Calculated properties

We ran r2SCAN on Cu2AgZn2 [P4/mbm] and found that its interband ε2 (0.5 eV) is 51, its interband ε2 (0.75 eV) is 46, its interband ε2 (1 eV) is 29, its interband ε2 (1.25 eV) is 21, its interband ε2 (1.5 eV) is 20 and its interband ε2 (2 eV) is 16.

When Sn(110) (I41/amd) on TaB2(10-11) (P6/mmm), coincidence cell 2 is calculated with r2SCAN+rVV10, the work of separation is 1.53 J/m², the shortest distance across is 2.39 Å and the contact potential is 0.0760 eV.

We ran derived from diffusion Monte Carlo on cohesion (with LDA's fixed nodes) and from the RPA on formation and cohesion (on r2SCAN's orbitals) on ClF5 [Cmc21] and found that its shortfall of the RPA's cohesive energy is 0.14 eV per atom.

We ran r2SCAN on BaCu2Zn2 [C2/c] and found that its formation energy is -0.1 eV per atom.

When a film of MoO2(001) (P42/mnm) on NaYS2(10-14) (R-3m) is calculated with r2SCAN+rVV10 with HSE06 band edges (remark: this method failed a lab check: a barrier's change between two metals on one substrate), the electron barrier is 1.61 eV and the hole barrier is 1.57 eV.

We ran r2SCAN+SOC on a neutral missing Ru atom (next to 6 Ru, 1 Sb and 7 Ti) in Ti5Ru6Sb [Immm] (supercell size: 24 atoms) (remark: doubtful: the average over energy may be far from the value at the Fermi level itself, and can even change the other way) and found that its density of states within about 0.4 eV of the Fermi level is 0.226 states/eV per atom.

When Ba2Sr8Mg [P4/mmm] is calculated with r2SCAN, the states at the Fermi level is 0.45 per eV per atom.

When NaAlPH [P63mc] (at 10 gigapascals) is calculated with r2SCAN, the volume is 15 Å³ per atom.

We ran r2SCAN+U on Sn2MoO6 [P42/mnm] and found that its energy above hull is 17 meV/atom, its density is 6.63 g/cm³ and its formation energy with spin-orbit coupling is -1.974 eV/atom.

When Sr4Au7Sn9 [P-4m2] is calculated with r2SCAN, the states at the Fermi level is 0.34 per eV per atom.

We ran HSE06 on Pb8Fe3F24 [P-1] and found that its calculated band gap is 1.6 eV.

When the SiO2/Rh interface is calculated with r2SCAN with HSE06 band edges (remark: a learned potential made the glass; doubtful), the hole barrier is 4.386 eV.

We ran r2SCAN+D3(BJ) on C12H12Cl4CuN2 [P-1] and found that its volume is 11 Å³ per atom. In the lab, it shows a volume of 11.58 Å³/atom (273 K, diffraction).

We ran r2SCAN+rVV10 on the Sn(100)/single-layer α-In2Se3 (tetrahedral In down) junction and found that its unrelaxed work of separation is 0.309 J/m², its spacing is 3.43 Å, its work function of the contact is 4.19 eV and its change of vacuum level on adding the sheet is 1.41 eV.

We ran r2SCAN+rVV10 with HSE06 band edges on a film of ZrSi(010) (Cmcm) on CdSe(100) (F-43m) (remark: this method failed a lab check: a barrier's change between two metals on one substrate) and found that its electron barrier is 0.251 eV and its hole barrier is 1.14 eV.

When BaSrMg2F8 [I-4] is calculated with r2SCAN, the largest Pockels coefficient is 0.39 pm/V, the largest n3r is 1.16 pm/V and the largest n3r over the permittivity along the field is 0.11 pm/V.